Calculated properties

| compound | symmetry | system | method | remark | result | experiment |
|---|---|---|---|---|---|---|
| γ-CuTi-type AgTi | - | +0.8% strain applied along the [110] axis | HLE17 | - | D(E) averaged from about 0.2 eV below to about 0.2 eV above E_F 0.772 states/eV per atom | - |
| Sc3Y4(101) surface | No. 139 | 10.2 Å slab | PBEsol | - | D(E) averaged from about 0.2 eV below to about 0.2 eV above E_F 1.814 states/eV per atom | - |
| BaLaAuO4 | I4mm | on the lattice of BaLaCuO4 | WC | - | D(E) averaged from about 0.2 eV below to about 0.2 eV above E_F 0.320 states/eV per atom | - |
| Ga3NPSb | No. 156 | - | MGGAC | - | D(E) averaged from about 0.2 eV below to about 0.2 eV above E_F 0.129 states/eV per atom | - |
| Pt3Fe | No. 123 | - | LDA | not the ground state | D(E) averaged from about 0.2 eV below to about 0.2 eV above E_F 1.115 states/eV per atom; average v_F 3.969 10⁵ m/s; electron spin polarization in an energy window around E_F 10.80 %; maximum local spin moment 2.867 μB | Pt3Fe (phase not stated): ordered moment = 3.3 μB (for Fe) |
| SnIn3 | No. 139 | - | r2SCAN | doubtful | D(E) averaged from about 0.2 eV below to about 0.2 eV above E_F 0.415 states/eV per atom | - |
| Sr2MgIn3 | Cm | - | r2SCAN | - | D(E) averaged from about 0.2 eV below to about 0.2 eV above E_F 0.371 states/eV per atom; orientationally averaged unscreened plasma frequency 3.071 eV; direction-averaged resistivity scaling figure of merit (ρ_0λ) 29.68 10⁻¹⁶ Ω m² | - |
| V2DyO6 | No. 162 | - | TASK | - | D(E) averaged from about 0.2 eV below to about 0.2 eV above E_F 0.648 states/eV per atom; electron spin polarization in an energy window around E_F -100 %; maximum local spin moment 4.827 μB | - |
| Cu3Au-type Mn3Ge | - | (001) plane strained biaxially by +2% | PBEsol | - | D(E) averaged from about 0.2 eV below to about 0.2 eV above E_F 1.102 states/eV per atom; average v_F 1.935 10⁵ m/s; electron spin polarization in an energy window around E_F 55.08 %; maximum local spin moment 1.709 μB; E_strained − E_unstrained 2.646 meV atom⁻¹; average in-plane stress (tensile positive) 1.671 GPa | unstrained Mn3Ge (Pm-3m): ordered moment = 0.87 μB (powder, for Mn, saturation magnetisation per Mn) |
| Y3N2 | No. 166 | - | vdW-DF3-opt1 | - | D(E) averaged from about 0.2 eV below to about 0.2 eV above E_F 0.648 states/eV per atom | - |
| 4H-Ag | - | - | AM05 | - | D(E) averaged from about 0.2 eV below to about 0.2 eV above E_F 0.278 states/eV per atom; average v_F 13.56 10⁵ m/s | - |
| Al3N2As | No. 119 | in the unit cell of Al3N2P | r2SCAN | - | D(E) averaged from about 0.2 eV below to about 0.2 eV above E_F 0.057 states/eV per atom | - |
| CuPt5(110) surface | No. 12 | 8.0 Å slab | HSE06 | - | D(E) averaged from about 0.2 eV below to about 0.2 eV above E_F 0.740 states/eV per atom | - |
| Ti2PtPdIn2 | P-6m2 | - | r2SCAN | - | D(E) averaged from about 0.2 eV below to about 0.2 eV above E_F 0.674 states/eV per atom; orientationally averaged unscreened plasma frequency 4.717 eV; in-plane Drude plasma frequency 3.125 eV; ħω_p,c 6.871 eV; direction-averaged resistivity scaling figure of merit (ρ_0λ) 11.11 10⁻¹⁶ Ω m²; basal-plane resistivity scaling figure of merit (ρ_0λ) 23.23 10⁻¹⁶ Ω m² | - |
| MoNbSSe3 | No. 156 | - | HISS | - | D(E) averaged from about 0.2 eV below to about 0.2 eV above E_F 0.350 states/eV per atom | - |
| GaIn3N3Sb | No. 25 | - | r²SCAN+SOC | - | D(E) averaged from about 0.2 eV below to about 0.2 eV above E_F 0.131 states/eV per atom | - |
| PtAg9 | No. 47 | - | MGGAC | doubtful: the k-mesh, or the interpolation on it, may be too coarse | D(E) averaged from about 0.2 eV below to about 0.2 eV above E_F 0.295 states/eV per atom | - |
| GaRh2V | No. 139 | - | TPSS | - | D(E) averaged from about 0.2 eV below to about 0.2 eV above E_F 0.806 states/eV per atom; average v_F 2.496 10⁵ m/s; electron spin polarization in an energy window around E_F 50.74 %; maximum local spin moment 0.378 μB | - |
| V5Au | Cmmm | - | r²SCAN+SOC | - | D(E) averaged from about 0.2 eV below to about 0.2 eV above E_F 0.879 states/eV per atom | - |
| TiTaZrSi6 | No. 3 | - | HSE06 | - | D(E) averaged from about 0.2 eV below to about 0.2 eV above E_F 0.232 states/eV per atom | - |
| AlTa5 | No. 12 | - | PBEsol | - | D(E) averaged from about 0.2 eV below to about 0.2 eV above E_F 0.806 states/eV per atom; Hill shear modulus 60.12 GPa; E_VRH 163.1 GPa; Hill-averaged Poisson ratio 0.357; isotropic aggregate V_P 4.271 km s⁻¹; transverse sound velocity v_t of the polycrystalline aggregate 2.015 km s⁻¹ | - |
| PtCo2Nb3Si3 | No. 156 | - | MS1 | - | D(E) averaged from about 0.2 eV below to about 0.2 eV above E_F 0.386 states/eV per atom; electron spin polarization in an energy window around E_F 92.78 %; maximum local spin moment 0.949 μB | - |
| Ga2Cu2ScY | No. 164 | - | r²SCAN+SOC | - | D(E) averaged from about 0.2 eV below to about 0.2 eV above E_F 0.382 states/eV per atom | - |
| Sn5Mo(100) surface | No. 140 | 3.6 Å slab | r2SCAN | - | D(E) averaged from about 0.2 eV below to about 0.2 eV above E_F 0.815 states/eV per atom | - |